DFT results

r2SCAN meta-GGA run on BiCTi2 (P63/mmc) finished: atomic volume = 16 Å^3/atom
r2SCAN meta-GGA run on BaGe3Ir (I4mm) finished: atomic volume = 21 Å^3/atom
SevenNet-l3i5 (machine-learned potential) run on Ta2Si (I4/mcm) finished: atomic volume = 16 Å^3/atom
r2SCAN meta-GGA run on CaFe4Ni8 (I4/mmm) finished: atomic volume = 12 Å^3/atom
DFT (PBE) run on cubic strontium difluoride, at p = 6 GPa finished: atomic volume = 16 Å^3/atom; vs experimental value: SrF2 (Fm-3m) at ambient pressure: volume = 16.26 Å³/atom (diffraction)
r2SCAN meta-GGA run on TaO2Br (tantalum dioxide bromide) (Cmcm) finished: atomic volume = 18 Å^3/atom
DFT (PBEsol) run on Ca2Si3Tb3 (P63/mcm) finished: atomic volume = 25 Å^3/atom
PET-OMAD-S (machine-learned potential) run on MgNi2Sn (Fm-3m) finished: atomic volume = 14 Å^3/atom; vs experimental value: volume = 14.17 Å³/atom (diffraction)
r²SCAN+rVV10 run on HfPb3S7Si (P-3) finished: atomic volume = 27 Å^3/atom
r²SCAN+rVV10 run on Al2WO6 (P-31m) finished: atomic volume = 9 Å^3/atom
DFT (PBEsol) run on AlB2-type niobium diboride (P6/mmm), biaxially strained by +2% in the (11-20) plane finished: atomic volume = 9 Å^3/atom
r2SCAN meta-GGA run on Ca2In3Mg (P4/mmm) finished: atomic volume = 26 Å^3/atom
r2SCAN meta-GGA run on BCY (C2/m) finished: atomic volume = 14 Å^3/atom
rev-vdW-DF2 run on AgInO (P4/mmm) finished: atomic volume = 18 Å^3/atom
r2SCAN meta-GGA run on Hg3Se2F2 (I213) finished: atomic volume = 22 Å^3/atom
DFT (PBEsol) run on calcite-type magnesium carbonate, biaxially strained by +0.8% in the (10-10) plane finished: atomic volume = 9 Å^3/atom; vs experimental value: unstrained MgCO3 (R-3c): volume = 9.31 Å³/atom (diffraction)